## EuAcAl3O7 [P21]
r²SCAN results
energy above the convex hull: 0.0 meV/atom
E_coh: 6.45 eV atom⁻¹
volumetric mass density: 5.67 g/cc
E_form (SOC): -3.422 eV atom⁻¹

## TaSe2 contact to monolayer PdSe2
r2SCAN+rVV10 results
W_ad (unrelaxed): 0.303 J/m^2
vertical separation d_z at the interface: 3.096 angstrom
WF of the contact: 5.600 eV
vacuum level shift on adding the 2D layer: -0.176 eV

## BiNb3O9 [P21/m]
r²SCAN results
6s orbital population per Bi atom (occupied states): 1.8
Bi 6s-band center vs. VBM (occupied states): -7.92 eV
6p orbital population per Bi atom (occupied states): 1.1
Bi 6p-band center vs. VBM (occupied states): -3.85 eV
4d orbital population per Nb atom (occupied states): 2.5
Nb 4d-band center vs. VBM (occupied states): -3.88 eV

## AgAlO2 [P63/mmc], C on O's site
DD-RSH-CAM results
(+/0) CTL above the VBM: 1.23 eV
(+/0) CTL below the CBM: 2.30 eV
(0/-) CTL above the VBM: 2.98 eV
(0/-) CTL below the CBM: 0.55 eV

## cubic V4SiSe4S4 (100) surface [F-43m], 2 Se termination above 2 S
r²SCAN results
surface energy per unit area: 0.33 J/m^2

## rhombohedral CuGeO3 (02-21) surface [R-3], Cu termination above O (out of CuO2), O (out of GeO2), O (out of GeO), Ge (out of GeO), GeO (out of GeO2), O, CuO (out of CuO2), Cu, O, O and GeO
r²SCAN results
surface energy per unit area: 0.94 J/m^2

## Ag3Sc(AsO4)2 [C2/m], electrons
r2SCAN + spin-orbit coupling results
peak τ-scaled power factor σS²/τ at room temperature: 2.6 ×10¹⁰ W/(m K² s)
peak τ-scaled power factor σS²/τ at 600 K: 7.2 ×10¹⁰ W/(m K² s)
peak τ-scaled power factor σS²/τ at 900 K: 13 ×10¹⁰ W/(m K² s)

## YSbBr6 [C2]
r2SCAN+rVV10 shifted to the HSE06 gap results
RI (long-wavelength limit): 2.13
high-frequency relative permittivity: 4.56
index of refraction n for 589 nm light: 2.25
birefringence in the long-wavelength limit: 0.063
birefringence value (Δn) at λ = 589 nm: 0.079
reciprocal dispersive power: 12

## tetragonal Ca4AsS2Cl [I4/mmm]
r²SCAN results
electron effective mass in the ab plane: 0.39 m_0
effective mass of electrons along the crystallographic c axis: 0.53 m_0

## KSb(PO4)2 [R-3], K and Sb on each other's sites, charge: 0
r²SCAN results
swap energy ΔE_swap for two nearby atoms: 6.62 eV

## HfTeSe4 [C2/m]
r2SCAN+rVV10 results
remark: without LO-TO splitting
ω_max(Γ): 228 cm-1

## orthorhombic Zn(OH)F [Pnma]
r²SCAN results
energy gain upon hole self-trapping: 0.53 eV
depth of the hole polaron level: 1.68 eV

## spessartine (Mn3Al2Si3O12)
revPBE results
effective isotropic shear modulus μ: 76.6 GPa
effective isotropic Young modulus Y: 196 GPa
Poisson coefficient ν in the isotropic approximation: 0.280
elastic tensor component C11: 254 GPa
elastic tensor component C12: 96.2 GPa
elastic tensor component C13: 96.2 GPa
measured: shear modulus = 96.3 GPa (Brillouin scattering), Poisson's ratio = 0.274 (garnet, single crystal, 298 K, Hill average of single-crystal constants, resonance), C11 = 309.5 GPa (spessartite, garnet, single crystal, 298 K, 95 mol% spessartite), C12 = 113.5 GPa (spessartite, garnet, single crystal, 298 K, 95 mol% spessartite)

## monoclinic Sc3In3Al2N8 [C2], Zr substituting for Sc (site 3 of 3), site fraction 1/6
AK13 results
calculated widest gap in the density of states around E_F: 2.326 eV
calculated ε(lowest unoccupied) − ε(highest occupied): 0.000 eV

## rhombohedral Rb3Np3ZrS8 [R-3m]
r2SCAN+rVV10 results
electron effective mass in the ab plane: 0.33 m_0
effective mass of electrons along the crystallographic c axis: 1.4 m_0

## rhombohedral Ba3Rh7In2 [R-3m]
r²SCAN results
optical reflectivity R at 450 nm: 50 %
optical reflectivity R at 550 nm: 57 %
optical reflectivity R at 633 nm: 60 %
optical reflectivity R at 650 nm: 60 %